DFT results

V2(BO3)(CO3) (P2/c) by r2SCAN meta-GGA -> volume 9.6 Å³/atom
Mo4PdP5 (P63/mmc) by r2SCAN meta-GGA -> volume 14.7 Å³/atom
RbMgCoF6 (Imma) by r2SCAN meta-GGA -> volume 13.8 Å³/atom
Ag6S2HCl (C2) by PET-OMat-S (machine-learned potential) -> volume 20.1 Å³/atom
L12 TaCo3 (Pm-3m) by r2SCAN meta-GGA -> volume 11.8 Å³/atom [experimental value: volume 12.36 Å³/atom (diffraction)]
Th7Co3 (P63mc) by DFT-LDA -> volume 23.6 Å³/atom [experimental value: volume 25.82 Å³/atom (diffraction)]
(CNCl)(CCl4) (P3m1) by r²SCAN+D4 -> volume 27.4 Å³/atom
α-NaAlO2 (R-3m) by MS2 -> volume 9.4 Å³/atom